NiAs-type PtSn (No. 194), +2.25% (11-20) biaxial strain by PET-OMat-S (machine-learned potential) → volume 21.1 Å³/atom; vs expt.: unstrained PtSn (P63/mmc): volume 19.78 Å³/atom (diffraction)
BiSbSe4 (No. 166) by r2SCAN+rVV10 → volume 27.1 Å³/atom